Simulation summary

According to DFT-r2SCAN, Cr3Si-type trimolybdenum silicide has a mean αL (1000 K) of 6.5 ×10⁻⁶ K⁻¹ and a mean αL (1300 K) of 6.6 ×10⁻⁶ K⁻¹.
According to DFT-r2SCAN, Ca5Ga3 (I4/mcm) has a mean αL (100 K) of 14.2 ×10⁻⁶ K⁻¹, a mean αL (200 K) of 17.4 ×10⁻⁶ K⁻¹, a mean αL (300 K) of 18.1 ×10⁻⁶ K⁻¹, a mean αL (400 K) of 18.4 ×10⁻⁶ K⁻¹, a mean αL (500 K) of 18.5 ×10⁻⁶ K⁻¹ and a mean αL (700 K) of 18.6 ×10⁻⁶ K⁻¹.
According to DFT-r2SCAN, Ca2Al2O5 (Ima2) has a mean αL (100 K) of 4.1 ×10⁻⁶ K⁻¹, a mean αL (200 K) of 7.9 ×10⁻⁶ K⁻¹, a mean αL (300 K) of 9.8 ×10⁻⁶ K⁻¹, a mean αL (400 K) of 10.7 ×10⁻⁶ K⁻¹, a mean αL (500 K) of 11.3 ×10⁻⁶ K⁻¹ and a mean αL (700 K) of 11.9 ×10⁻⁶ K⁻¹.
At the r2SCAN+rVV10 level, 1T-PtS2 (P-3m1) shows a mean αL (100 K) of 7.2 ×10⁻⁶ K⁻¹, a mean αL (200 K) of 9.9 ×10⁻⁶ K⁻¹, a mean αL (300 K) of 11.0 ×10⁻⁶ K⁻¹, a mean αL (400 K) of 11.4 ×10⁻⁶ K⁻¹ and a mean αL (500 K) of 11.6 ×10⁻⁶ K⁻¹. Measurements on it find a linear thermal expansion coefficient of 2.3 10⁻⁶/K (Cd(OH)2 type, powder, along a, 293 to 835 K, high-temperature X-ray diffraction).
According to DFT-r2SCAN, β-copper divanadate (C2/c, monoclinic) has a mean αL (200 K) of 1.7 ×10⁻⁶ K⁻¹, a mean αL (300 K) of 2.5 ×10⁻⁶ K⁻¹, a mean αL (400 K) of 3.0 ×10⁻⁶ K⁻¹, a mean αL (500 K) of 3.3 ×10⁻⁶ K⁻¹, a mean αL (700 K) of 3.6 ×10⁻⁶ K⁻¹ and a mean αL (1000 K) of 3.8 ×10⁻⁶ K⁻¹. Measurements on Cu2V2O7 (C2/c) find a linear thermal expansion coefficient of -3.7 10⁻⁶/K (295 to 723 K, high-temperature X-ray diffraction).
At the DFT-r2SCAN level, alpha-aluminum(III) oxide (R3̄c, rhombohedral) shows a mean αL (1000 K) of 8.5 ×10⁻⁶ K⁻¹ and a mean αL (1300 K) of 8.6 ×10⁻⁶ K⁻¹.
At the DFT-r2SCAN level, alpha-diplatinum silicide shows a mean αL (1000 K) of 8.9 ×10⁻⁶ K⁻¹ and a mean αL (1300 K) of 9.0 ×10⁻⁶ K⁻¹.